Formula; Space group; System; Functional; Remark; Result; experimental value
zinc platinocyanide(102) surface; P4₂/mcm; top layer CN, then CN and ZnPt, from the bulk band edges; r2SCAN meta-GGA; -; surface ionization energy 7.6 eV; -
Y₃Pd₂Ga₄; C2/m; -; r2SCAN meta-GGA; -; "optical reflectivity R at 450 nm 46 %; optical reflectivity R at 550 nm 54 %; optical reflectivity R at 633 nm 60 %; optical reflectivity R at 650 nm 61 %"; -
Zn₅Te₄S; Imm2; self-trapped hole polaron; r²SCAN+rVV10; no self-trapped carrier was found; trapping energy 0.00 eV; -
C₂₀H₁₈CoN₆O₁₀; P1̄; -; HSE06 hybrid DFT; -; computed minimum vertical gap between the valence and conduction bands 3.50 eV; -
Ruddlesden-Popper Sr₂MnO₄; -; -; r²SCAN+U; -; "modulus of rigidity 85.1 GPa; tensile modulus 212 GPa; Poisson's coefficient ν 0.24; ρ 5.45 g/cm^3; B 137 GPa; universal elastic anisotropy (A_U) 0.10"; bulk modulus 129 GPa (layered perovskite, quoted from earlier high-pressure experiment)
Xe (100)/ScAlN₂ (010) [wurtzite (10-10)] heterojunction, fit 2; -; -; r²SCAN+rVV10 with HSE06 band edges; -; "ΔE_v (Xe relative to ScAlN₂) -4.15 eV; ΔE_c (Xe relative to ScAlN₂) -1.39 eV"; -
double perovskite Ba₂ZnMoO₆; -; -; r2SCAN meta-GGA; -; incompressibility 142 GPa; -
Sn3O5; C2/c; -; r²SCAN+rVV10; -; V/N 14 Å³/atom; -
ScAsO₄·H₂O; P1̄; -; r2SCAN meta-GGA; -; "V_zz at the Sc nucleus 1.26 ×10²¹ V/m²; electric field gradient asymmetry η at the scandium nucleus 0.24; absolute value of the nuclear quadrupole coupling constant of scandium 6.70 MHz; highest-frequency Sc NQR line 1.43 MHz; V_zz at the As nucleus 2.92 ×10²¹ V/m²; electric field gradient asymmetry η at the arsenic nucleus 0.62"; -
TbAg₂Si₂; I4/mmm; -; r2SCAN meta-GGA; -; incompressibility 108 GPa; -
La₂RhCuZn₄(010) surface; Amm2; top layer La₂RhCuZn₄, then La₂RhCuZn₄; r2SCAN meta-GGA; -; surface energy per unit area 1.2 J/m²; -
vertical PtTeS/WS₂ heterostructure of monolayers; -; -; r²SCAN+rVV10 with HSE06 band edges; -; ΔE_c (PtTeS relative to WS₂) -1.415 eV; -
AuGe₂SiP₄; Fmm2; -; r2SCAN meta-GGA; -; "ρ 5.057 g/cm^3; mean nearest-neighbour distance 2.317 angstrom"; -
Cu₂HgO₄; I4₁/a; -; r²SCAN + spin-orbit coupling; The undoped crystal's own electrons and holes change the coefficient by 10 μV/K or more up to 10²⁰ per cm³ at 600 K and up to 10²¹ at 900 K, and the second set's often at heavier doping and lower temperature too. Those values, of which some even have their sign reversed, hang on the gap, and on giving electrons and holes the same relaxation time. r2SCAN usually makes a gap too narrow. HSE06 gives these bands a gap of 1.58 eV; "relaxation-time-normalized electrical conductivity of the undoped crystal parallel to the a axis at 300 K 0.00076 ×10¹⁸ per Ω m s; relaxation-time-normalized electrical conductivity of the undoped crystal parallel to the a axis at 600 K 0.16 ×10¹⁸ per Ω m s; relaxation-time-normalized electrical conductivity of the undoped crystal parallel to the a axis at 900 K 1.2 ×10¹⁸ per Ω m s; undoped electrical conductivity over relaxation time along the c axis at 300 K 0.00051 ×10¹⁸ per Ω m s; undoped electrical conductivity over relaxation time along the c axis at 600 K 0.098 ×10¹⁸ per Ω m s; undoped electrical conductivity over relaxation time along the c axis at 900 K 0.71 ×10¹⁸ per Ω m s"; -
La₄Si₃(100) surface; I4̄3d; -; DFT (PBEsol); -; workfunction 2.2 eV; -
ThO2; Fm-3m; -; r2SCAN meta-GGA; -; "Frohlich constant for electrons 3.66; electron-polaron binding energy E_b 276 meV; hole–LO-phonon Fröhlich coupling α_h 2.73; polaron binding energy E_p (holes) 202 meV; polaron mass for holes 2.3 m_0; average LO phonon energy 71 meV"; -